First-principles data

When Ba2SiTe4 (monoclinic, P21/m) is measured, the density is 5.2 g/cm³ (calculated from lattice parameters, X-ray). r²SCAN+rVV10 gives Ba<sub>2</sub>SiTe<sub>4</sub> (Pnma, #62) an energy above hull of 52 meV/atom, a cohesive energy of 3.99 eV/atom, a density of 5.20 g/cm³ and a formation energy with spin-orbit coupling of -1.225 eV/atom.

r²SCAN predicts that LaCuO<sub>2</sub> (P6<sub>3</sub>/mmc, #194) has an energy above hull of 19 meV/atom, a cohesive energy of 5.87 eV/atom and a density of 5.38 g/cm³.

r²SCAN gives RaLaZnRuO<sub>6</sub> (Cm, #8) an energy above hull of 54 meV/atom, a cohesive energy of 5.31 eV/atom, a density of 7.95 g/cm³ and a formation energy with spin-orbit coupling of -2.287 eV/atom.

r²SCAN+rVV10 predicts that Na4SrBr6 (Cmcm) has an energy above hull of 10 meV/atom, a cohesive energy of 3.36 eV/atom and a density of 3.64 g/cm³.

r²SCAN+rVV10 gives Na(H3PO4)(HSO4) (P21) an energy above hull of 0.0 meV/atom, a cohesive energy of 4.31 eV/atom and a density of 2.36 g/cm³.

r²SCAN+rVV10 predicts that HgInSeBr (P3m1, #156) has an energy above hull of 61 meV/atom, a cohesive energy of 2.47 eV/atom, a density of 6.57 g/cm³ and a formation energy with spin-orbit coupling of -0.573 eV/atom.

r²SCAN gives polar Dion–Jacobson phase CsNdNb<sub>2</sub>O<sub>7</sub> (remark: 4f levels left out) an energy above hull of 13 meV/atom and a density of 5.66 g/cm³.

r²SCAN+U gives CsNaNpBr<sub>6</sub> (P-31c, #163) an energy above hull of 20 meV/atom and a density of 3.73 g/cm³.

r²SCAN gives YMoN3 (C2/c) an energy above hull of 0.0 meV/atom, a cohesive energy of 5.94 eV/atom and a density of 5.06 g/cm³.

Experiment gives Sc2Te3 (phase not stated) a cohesive energy of 4.38 eV per atom (heats of formation) and a density of 5.29 g/cm³. r²SCAN+rVV10 predicts that Sc<sub>2</sub>Te<sub>3</sub> (Immm, #71) has an energy above hull of 36 meV/atom, a cohesive energy of 4.59 eV/atom, a density of 5.24 g/cm³ and a formation energy with spin-orbit coupling of -1.397 eV/atom.

r²SCAN+rVV10 gives La2MnSnSe5 (Cmc21) an energy above hull of 39 meV/atom, a cohesive energy of 4.79 eV/atom, a density of 6.02 g/cm³ and a formation energy with spin-orbit coupling of -1.580 eV/atom.

In experiments on Sr2PbO4 (Pbam), the formation enthalpy is -1565 kJ/mol (powder, 298.15 K, isoperibol solution calorimetry in 6M HCl). r²SCAN gives Sr<sub>2</sub>PbO<sub>4</sub> (Pbam, #55) an energy above hull of 0.0 meV/atom, a cohesive energy of 4.81 eV/atom, a density of 6.75 g/cm³ and a formation energy with spin-orbit coupling of -2.237 eV/atom.

Experiment gives LiFePO4 (Pnma) a density of 3.6 g/cm³ (olivine, theoretical density). r²SCAN+U predicts that olivine LiFePO<sub>4</sub> has an energy above hull of 65 meV/atom and a density of 3.52 g/cm³.

r²SCAN+rVV10 predicts that C<sub>6</sub>H<sub>4</sub>N<sub>2</sub>O<sub>7</sub>U (P2<sub>1</sub>2<sub>1</sub>2<sub>1</sub>, #19) has an energy above hull of 167 meV/atom, a cohesive energy of 5.62 eV/atom, a density of 3.37 g/cm³ and a formation energy with spin-orbit coupling of -1.064 eV/atom.

r²SCAN gives ordered Sr<sub>3.5</sub>Ca<sub>0.5</sub>PtO<sub>6</sub> (R32, #155) an energy above hull of 2 meV/atom, a cohesive energy of 5.26 eV/atom, a density of 6.39 g/cm³ and a formation energy with spin-orbit coupling of -2.531 eV/atom.

r²SCAN+rVV10 gives Tl3Ba2US6 (C2/m) an energy above hull of 11 meV/atom, a cohesive energy of 4.49 eV/atom, a density of 6.13 g/cm³ and a formation energy with spin-orbit coupling of -1.463 eV/atom.

r²SCAN gives Na<sub>5</sub>Cm<sub>4</sub>Si<sub>4</sub>O<sub>17</sub> (I-4, #82) an energy above hull of 15 meV/atom, a cohesive energy of 5.87 eV/atom, a density of 6.48 g/cm³, a net moment of 27 μB per formula unit and a formation energy with spin-orbit coupling of -2.958 eV/atom.

r²SCAN+rVV10 predicts that Tl<sub>2</sub>CuCl<sub>2</sub>F<sub>2</sub> (Cmce, #64) has an energy above hull of 4 meV/atom, a cohesive energy of 3.39 eV/atom, a density of 6.53 g/cm³ and a formation energy with spin-orbit coupling of -1.445 eV/atom.

r²SCAN+rVV10 predicts that Y<sub>6</sub>PdTe<sub>2</sub> (Pnma, #62) (remark: One compound that might be among its lowest competing phases, Y8Te3 (from the Materials Project, space group C2/m, with 44 atoms in its primitive cell), went uncalculated, so the energy above the hull may be too low) has an energy above hull of 0.0 meV/atom.

r²SCAN+rVV10 predicts that C4H9NO3 (P212121) has an energy above hull of 111 meV/atom, a cohesive energy of 4.38 eV/atom and a density of 1.47 g/cm³.

r²SCAN+rVV10 predicts that C<sub>16</sub>H<sub>12</sub>F<sub>2</sub>N<sub>2</sub>O<sub>2</sub> (P-1, #2) has an energy above hull of 307 meV/atom, a cohesive energy of 5.18 eV/atom and a density of 1.51 g/cm³.

r²SCAN predicts that K2Te2O7 (Imma) has an energy above hull of 0.0 meV/atom, a cohesive energy of 3.74 eV/atom, a density of 4.86 g/cm³ and a formation energy with spin-orbit coupling of -1.350 eV/atom.

r²SCAN+rVV10 predicts that GaICl<sub>6</sub> (P2<sub>1</sub>, #4) has an energy above hull of 0.0 meV/atom, a cohesive energy of 2.42 eV/atom, a density of 2.99 g/cm³ and a formation energy with spin-orbit coupling of -0.882 eV/atom.

r²SCAN gives HfO9Si3Sr (P-6c2) an energy above hull of 2 meV/atom, a cohesive energy of 6.70 eV/atom, a density of 4.31 g/cm³ and a formation energy with spin-orbit coupling of -3.292 eV/atom.